lanthanum copper oxysulfide (P4/nmm) (uniaxially strained by +3% along [110]) was studied in DFT-PBEsol, where its low-frequency dielectric constant equals 22.
YSrS2 (P4/nmm) was studied in DFT-PBE, where its calculated energy band gap equals 0.0 eV.
Within DFT-PBEsol, Al2LaGe2 (P-3m1) is found to have a phonon-limited basal-plane resistivity at 300 K of 15.80 μΩ·cm, a phonon-limited electrical resistivity ρ_c at 300 K of 86.79 μΩ·cm, an electron-phonon coupling strength λ of 0.339 and a mean free path of electrons at 300 K of 8.276 nm.
Within DFT (r2SCAN), ZrNaRb2F6 (I4/mmm) (remark: the magnetic order is undecided) is found to have a magnetic moment of 0.1 Bohr magnetons per atom.
Within hybrid DFT (HSE06), Ga2Mn2S5 (P-3m1) is found to have a calculated energy band gap of 1.5 eV. In experiments on Ga2Mn2S5 (P-3m1), the band gap is 1.58 eV (powder, diffuse reflectance).
OsLaSi3 (I4mm) was studied in DFT (r2SCAN), where its magnetic moment equals 0.0 Bohr magnetons per atom.
BiCaKI6 (P312) was studied in vdW-DF-cx, where its volume equals 43 A^3/atom.
ceria (CeO2) (Fm-3m) (+1.5% biaxial strain in the (001) plane) was studied in DFT-PBEsol (remark: doubtful), where its electron band mass equals 3.28 m0.
ordered Hf0.5Zr0.5SSe (P3m1) (+1% biaxial strain in the (0001) plane) was studied in HSE03, where its calculated largest eigenvalue gap in the neighborhood of the Fermi level equals 1.051 eV and its calculated energy gap between occupied and unoccupied states equals 1.051 eV.
Within DFT (r2SCAN), Li3IrPd2 (P-6m2) is found to have a mass density of 8.71 g/cm3 and a N(E_F) of 0.45 per eV per atom.
Within DFT-PBE, cuprous chromite (R-3m) is found to have a volume of 11 A^3/atom. Experiment gives it a volume of 10.91 Å³/atom (diffraction).
Within DFT (LDA), Pt4S3Se5 (P3m1) (+2.4% biaxial strain in the (0001) plane, other dimensions held) is found to have a density of states within about 0.4 eV of the Fermi energy of 0.190 states/eV per atom.
Within LAK, niobium nitride (Fm-3m) is found to have a density of states within about 0.4 eV of the Fermi energy of 0.429 states/eV per atom.
Within PET-OMAD-S (machine-learned potential), ordered Mg0.2Cd0.4Zn0.4Te0.1S0.9 (R3m) (dopant pair: middle) (remark: doubtful: the cells may differ in a second way, such as a distortion that only some of them made, so their differences needn't come from the stated change) is found to have a defect pairing energy (negative when pairing is favourable) of -0.969 eV.
Within r²SCAN+rVV10, ordered Cs0.5Rb0.5Cl (Pmma) is found to have a magnetic moment of 0.0 Bohr magnetons per atom.
Within DFT-PBEsol, ordered Cd0.5Zn0.5O (R3m) is found to have a bulk modulus K of 117 GPa.
Within DFT-PBEsol, palladium is found to have a bulk modulus K of 206 GPa. When it is measured, the bulk modulus is 181 GPa (fcc).
GdCs5O4 (I-4) was studied in DFT-PBE, where its volume equals 36 A^3/atom.
ordered AlAs0.5Sb0.5 (P-4m2) ((001) biaxial strain, ε = +2%) was studied in PBEsol on HSE06 bands + SOC, where its μ_n (directional avg., T = 300 K) equals 1365 cm²/(V s), its electron mobility μ_n (avg. in strained plane, T = 300 K) equals 1351 cm²/(V s), its μ_n (300 K, normal to strain plane) equals 1393 cm²/(V s) and its hole drift mobility perpendicular to the plane of strain (T = 300 K) equals 361.6 cm²/(V s).
Within r²SCAN+D4, ordered Ga0.5Al0.5NH2 (P3m1) is found to have a formation energy per atom of -0.5 eV atom⁻¹.
Within DFT (r2SCAN), ordered Cs0.5Na1.5ThF6 (P-1) is found to have a magnetic moment of 0.0 Bohr magnetons per atom.
A sheet of ordered As2S1.5Se1.5 (Cm) (1 monolayer) was studied in PBE+D3(BJ), where its energy of cleavage equals 0.5 J/m².
Within DFT-PBEsol, L12 Ni3Ge (Pm-3m) is found to have a mass density of 9.422 g/cm3, an average nearest-neighbor distance of 2.493 angstrom, a lattice constant a of 3.526 angstrom and an avg. NN distance at the Ge site (12 neighbors) of 2.493 angstrom. As measured, it has a = 3.56 Å (L1_2).
PtV5 (P-3m1) was studied in DFT-PBE, where its mass density equals 9.12 g/cm3, its energy relative to competing phases equals 50 meV atom⁻¹, its E_coh per atom equals 5.67 eV atom⁻¹ and its N(E_F) equals 0.69 per eV per atom.